First-principles data

Calculations on Mg$_2$Se$_4$TeZn$_3$ [R3m] (-2.4% axial strain in the [1$\bar{1}$00] direction) with hybrid DFT (HSE06) yield a lowest Γ-point phonon frequency excluding acoustic modes (imaginary reported as negative) of 27.72 cm-1. Calculations on BaN$_8$Si$_6$ [Imm2] with DFT (r2SCAN) yield a bulk modulus B of 171 GPa. With DFT (r2SCAN), we obtain for Ge$_3$La$_2$MnNi$_4$ [P$\bar{4}$m2] a DOS(E$_F$) of 0.55 per eV per atom. With hybrid DFT (HSE06), we obtain for Al on Mg's site in Cu2MgGeTe4 [I-42m] a (1+/0) donor level above the valence band of 0.85 eV and a (1+/0) donor level below the conduction band of 0.03 eV. Calculations on a complex of hydrogen at an interstitial site and an oxygen interstitial (H$_{\mathrm{i}}$–O$_{\mathrm{i}}$) in hexagonal La$_2$O$_3$ with hybrid DFT (HSE06) yield an E$_b$ (> 0 is attractive) for (H$_{\mathrm{i}}$–O$_{\mathrm{i}}$)$^{1+}$ from H$_{\mathrm{i}}^{1+}$ + O$_{\mathrm{i}}^{0}$ of 0.00 eV and an E$_b$ (> 0 is attractive) for (H$_{\mathrm{i}}$–O$_{\mathrm{i}}$)$^{1-}$ from H$_{\mathrm{i}}^{1+}$ + O$_{\mathrm{i}}^{2-}$ of 0.90 eV. Calculations on holes in As$_4$Ga$_2$SiZn [I$\bar{4}$2m] with r²SCAN with spin–orbit coupling yield an absolute Seebeck coefficient S(T = 600 K) at doping level N = 1e+18 cm⁻³ of 564 μV K⁻¹, an absolute Seebeck coefficient S(T = 600 K) at doping level N = 1e+19 cm⁻³ of 369 μV K⁻¹, an absolute Seebeck coefficient S(T = 600 K) at doping level N = 1e+20 cm⁻³ of 194 μV K⁻¹ and an absolute Seebeck coefficient S(T = 600 K) at doping level N = 1e+21 cm⁻³ of 79 μV K⁻¹. With r²SCAN+rVV10 with HSE06 band edges, we obtain for Mn on B's site in h-BN [P63/mmc] (in the growth that favours it most) a formation energy in the +2 charge state with the Fermi level at the valence band maximum of 1.73 eV, a formation energy in the +1 charge state with the Fermi level at the valence band maximum of 1.69 eV, a formation energy in the 0 charge state with the Fermi level at the valence band maximum of 3.88 eV, a formation energy in the -1 charge state with the Fermi level at the valence band maximum of 7.42 eV and a formation energy in the -2 charge state with the Fermi level at the valence band maximum of 12.76 eV. With DFT (r2SCAN), we obtain for CuTa$_2$ [I4/mcm] a bulk modulus B of 213 GPa. With r²SCAN+rVV10, we obtain for Ga$_2$S$_3$ [Cm] (T = 600 K) a grain-interior phonon thermal conductivity parallel to a at 100 nm grain size of 1.1 W m-1 K-1, a single-grain lattice thermal conductivity κ$_l$ (b axis, 100 nm grain) of 5.5 W m-1 K-1 and an intragrain lattice thermal conductivity along c for a grain size of 100 nm of 1.4 W m-1 K-1. Calculations on full-Heusler Pd$_2$SnY (at 10 GPa) with DFT (r2SCAN) yield a length of lattice vector a of 6.595 Å, a D$_{calc}$ of 9.735 g/cm3, an average nearest-neighbor distance ⟨d$_{NN}$⟩ of 2.856 Å, a shortest center-to-vertex distance in the Pd coordination polyhedron of 2.856 Å, a longest center-to-vertex distance in the Pd coordination polyhedron of 2.856 Å and a change in cell volume of -6.805 %. When Pd2SnY (Fm-3m) at ambient pressure is measured, a = 6.716 Å (polycrystal, powder X-ray diffraction). With r²SCAN with spin–orbit coupling, we obtain for Cl$_5$LiNa$_4$ [C2/m] a bandgap (r2SCAN, SOC included) of 6.08 eV. With DFT (r2SCAN), we obtain for HfRhIrGa [I-4m2] an unscreened plasma energy of the conduction electrons of 5.26 eV, a lowest bare plasma energy over all polarisations of 2.07 eV, a lowest plasmon energy of 15.55 eV, an α$_s$ (opaque sample) of 44 %, a T$_{vis}$ of a 10 nm film of 22 % and an energy width ΔE of the hyperbolic window of 1.36 eV. With r²SCAN+rVV10, we obtain for Br$_8$Rb$_6$Sr [R$\bar{3}$] an electron effective mass m* of 0.40 m_e. With DFT (r2SCAN), we obtain for AgLaMgPd [R3m] a La 5d orbital occupancy per atom of 2.4, a normalized first moment of the occupied La 5d projected density of states about E$_F$ of -2.06 eV, a La 4f orbital occupancy per atom of 0.1, a normalized first moment of the occupied La 4f projected density of states about E$_F$ of -2.16 eV, a Pd 4d orbital occupancy per atom of 9.4 and a normalized first moment of the occupied Pd 4d projected density of states about E$_F$ of -3.08 eV. With DFT (r2SCAN), we obtain for delta-NTa [Fm$\bar{3}$m] a shear modulus of 117 GPa and an E of 316 GPa. Experimentally, NTa (hcp) has a Young's modulus of 575.6 GPa. Calculations on AsMnPt$_5$ [P4/mmm] with r²SCAN with spin–orbit coupling yield a magnetic anisotropy energy density of -1.66 MJ/m³, a MAE of -1.1 meV per magnetic atom and a spin-only saturation magnetization μ₀M_s of 0.50 T. Measurements on it find a saturation moment per atom of 0.5059 μB (tetragonal MgPt5As-type, powder, 1.8 K, field-dependent magnetisation). With DFT (r2SCAN), we obtain for a (101)-oriented surface of K2NiF4-type MoO$_4$Sr$_2$ (terminated by half a layer of O, with Sr beneath) an isotropic surface stress f (tensile positive) of 0.0 N/m. Calculations on O$_6$P$_2$Pd [Pmna] (+3% axial strain in the [100] direction) with MACE-MPA-0 (machine-learned potential) yield a strain energy of 3.914 meV atom⁻¹ and a longitudinal stress in uniaxial tension (+) or compression (−) of 2.799 GPa. Calculations on HfAsS [Immm] with DFT (r2SCAN) yield a stiffness coefficient c$_{11}$ of 192 GPa, a stiffness coefficient c$_{12}$ of 38.4 GPa, a stiffness coefficient c$_{13}$ of 71.2 GPa, a stiffness coefficient c$_{22}$ of 311 GPa, a stiffness coefficient c$_{23}$ of 49.7 GPa and a stiffness coefficient c$_{33}$ of 208 GPa. Calculations on AlCuRu [P$\bar{3}$m1] with DFT (PBEsol) yield a c$_{33}$ of 393.3 GPa, a c$_{44}$ of 66.75 GPa, a ħω_p (directional average) of 4.484 eV, an intraband plasma energy for polarisation parallel to the basal plane of 4.399 eV, a free-carrier plasma energy in the c direction of 4.649 eV and a ⟨ρλ⟩ (orientational average) of 10.47 10⁻¹⁶ Ω m². Calculations on ZnGa3As3Te [R3m] with r²SCAN+rVV10 yield a calculated electronic band gap of 0.8 eV. Calculations on CdGa2Se2S2 [C2] with r²SCAN+rVV10 yield an effective mass of holes at an angle of 5° to [10$\bar{1}$] of 0.60 m_e, a hole effective mass along [010] of 0.96 m_e and an effective mass of holes at an angle of 21° to [101] of 1.4 m_e. With DFT (r2SCAN), we obtain for a (011)-oriented surface of CoFe$_7$ [Immm] (terminated by half a layer of Fe, with Fe, Fe, Fe and Co beneath) a local magnetic moment of the topmost Fe atoms of 3.12 μ_B and a local magnetic moment of the topmost Co atoms of 1.92 μ_B. With DFT (r2SCAN), we obtain for Pd$_3$Sb [Pmmn] a ⟨ε$_2$^inter⟩ (800–2500 nm) of 32. With DFT (r2SCAN), we obtain for CuMgZr$_4$ [P4/mmm] an enthalpy of formation of -0.1 eV/atom. With r²SCANh, we obtain for AgAs$_2$In$_3$Te$_2$ [Fmm2] a net magnetization of 0.0 μB per atom. Calculations on AgCuTi [I4mm] with BLYP (remark: doubtful: it includes the strain energy of another functional's geometry) yield an enthalpy of formation of 0.0 eV/atom. With r²SCAN+D3(BJ), we obtain for Li$_3$PS$_4$ [I$\bar{4}$2m] (at the lattice parameters of Li$_3$PSe$_4$) a lowest Γ-point phonon frequency excluding acoustic modes (imaginary reported as negative) of 106.8 cm-1, a relative permittivity ε$_r$ (electronic contribution, averaged over directions) of 3.644, an isotropically averaged refractive index n(λ → ∞) of 1.909 and a birefringence (n$_e$ − n$_o$) of 0.033. Calculations on CoFeInV [F$\bar{4}$3m] with SevenNet-l3i5 (machine-learned potential) (remark: not the ground state) yield an enthalpy of formation of 0.0 eV/atom. With r²SCAN+rVV10, we obtain for SSe$_4$Zn$_5$ [R3m] a bulk modulus B of 70 GPa. With DFT (r2SCAN), we obtain for F$_6$RbRu [R$\bar{3}$m] a largest magnetic moment from the spin density integrated over an atomic sphere of 1.63 μ_B. With r²SCAN+rVV10, we obtain for TmAu(100) [Pm$\bar{3}$m]/CdS(10$\bar{1}$0) [P6$_3$mc], coincidence cell 4 a smallest cross-interface atomic separation of 2.69 Å and an interface dipole of -0.627 eV.